{"formula": "Br₈Fe₂Pt", "sg": "C2/m", "xc": "r2SCAN+U+rVV10", "maximum local magnetic moment [Bohr magnetons]": 3.83, "saturation magnetisation μ_0M_s [T]": 0.00, "E(lowest non-FM order) − E(FM) [meV per magnetic atom]": -12}
{"formula": "CoCr₄CuS₈", "sg": "F4̄3m", "xc": "DFT-r2SCAN", "maximum local magnetic moment [Bohr magnetons]": 2.68, "saturation magnetisation μ_0M_s [T]": 0.40, "abs((N_↑ − N_↓)/(N_↑ + N_↓)) at EF [%]": 76, "E(lowest non-FM order) − E(FM) [meV per magnetic atom]": -39}
{"formula": "double perovskite Ba₂CoMoO₆", "xc": "r2SCAN+U", "maximum local magnetic moment [Bohr magnetons]": 2.64, "saturation magnetisation μ_0M_s [T]": 0.00, "E(lowest non-FM order) − E(FM) [meV per magnetic atom]": -9, "lab value": "ordered moment = 2 μB (for Co, 4 K, neutron diffraction)"}
{"formula": "AlFeY", "sg": "R3̄m", "xc": "DFT-r2SCAN", "maximum local magnetic moment [Bohr magnetons]": 2.64, "saturation magnetisation μ_0M_s [T]": 0.00, "abs((N_↑ − N_↓)/(N_↑ + N_↓)) at EF [%]": 0.0, "E(lowest non-FM order) − E(FM) [meV per magnetic atom]": -37, "lab value": "AlFeY (MgZn2 type, P63/mmc): saturation moment per atom = 0.033 μB"}
{"formula": "NbO₄Tc", "sg": "Pc", "xc": "DFT-r2SCAN", "maximum local magnetic moment [Bohr magnetons]": 1.09, "saturation magnetisation μ_0M_s [T]": 0.00, "E(lowest non-FM order) − E(FM) [meV per magnetic atom]": -167}
{"formula": "Cr3NbO8", "sg": "P21/c", "xc": "r2SCAN+U", "maximum local magnetic moment [Bohr magnetons]": 2.11, "saturation magnetisation μ_0M_s [T]": 0.67, "abs((N_↑ − N_↓)/(N_↑ + N_↓)) at EF [%]": 100, "E(lowest non-FM order) − E(FM) [meV per magnetic atom]": 18.6}
{"formula": "ClLiMnO", "sg": "C2/m", "xc": "DFT-r2SCAN", "maximum local magnetic moment [Bohr magnetons]": 3.98, "saturation magnetisation μ_0M_s [T]": 0.00, "E(lowest non-FM order) − E(FM) [meV per magnetic atom]": -103.2}
{"formula": "BaMnO₆Si₂", "sg": "Fdd2", "xc": "r2SCAN+U", "maximum local magnetic moment [Bohr magnetons]": 3.98, "saturation magnetisation μ_0M_s [T]": 0.00, "E(lowest non-FM order) − E(FM) [meV per magnetic atom]": -1}
{"formula": "LiAgMnTe2", "sg": "P-42m", "xc": "DFT-r2SCAN", "maximum local magnetic moment [Bohr magnetons]": 4.27, "saturation magnetisation μ_0M_s [T]": 0.00, "E(lowest non-FM order) − E(FM) [meV per magnetic atom]": -107.1}
{"formula": "C₂Mn₂Th", "sg": "P3̄m1", "xc": "DFT-r2SCAN", "maximum local magnetic moment [Bohr magnetons]": 2.90, "saturation magnetisation μ_0M_s [T]": 0.00, "abs((N_↑ − N_↓)/(N_↑ + N_↓)) at EF [%]": 0.0, "E(lowest non-FM order) − E(FM) [meV per magnetic atom]": -148}
{"formula": "Cr₂O₈VW", "sg": "C2/m", "xc": "r2SCAN+U", "maximum local magnetic moment [Bohr magnetons]": 2.39, "saturation magnetisation μ_0M_s [T]": 0.66, "E(lowest non-FM order) − E(FM) [meV per magnetic atom]": 4}
{"formula": "FeLaOP", "sg": "P4/nmm", "xc": "DFT-r2SCAN", "maximum local magnetic moment [Bohr magnetons]": 2.64, "saturation magnetisation μ_0M_s [T]": 0.00, "E(lowest non-FM order) − E(FM) [meV per magnetic atom]": -333}
{"formula": "As₂CaMn₂", "sg": "I4/mmm", "xc": "DFT-r2SCAN", "maximum local magnetic moment [Bohr magnetons]": 3.81, "saturation magnetisation μ_0M_s [T]": 0.00, "E(lowest non-FM order) − E(FM) [meV per magnetic atom]": -392.8}
{"formula": "Br₂I₃Mn₂Rb", "sg": "C2", "xc": "DFT-r2SCAN", "maximum local magnetic moment [Bohr magnetons]": 4.27, "saturation magnetisation μ_0M_s [T]": 0.00, "E(lowest non-FM order) − E(FM) [meV per magnetic atom]": -37}
{"formula": "EuCuBeSi2", "sg": "I-4m2", "xc": "DFT-r2SCAN", "maximum local magnetic moment [Bohr magnetons]": 6.67, "saturation magnetisation μ_0M_s [T]": 0.99, "abs((N_↑ − N_↓)/(N_↑ + N_↓)) at EF [%]": 54, "E(lowest non-FM order) − E(FM) [meV per magnetic atom]": 1.3}
{"formula": "Al₂Mn₇", "sg": "P4₂/mnm", "xc": "DFT-r2SCAN", "remark": "the magnetic order is undecided", "maximum local magnetic moment [Bohr magnetons]": 3.75, "saturation magnetisation μ_0M_s [T]": 0.00, "abs((N_↑ − N_↓)/(N_↑ + N_↓)) at EF [%]": 0.0, "E(lowest non-FM order) − E(FM) [meV per magnetic atom]": -126}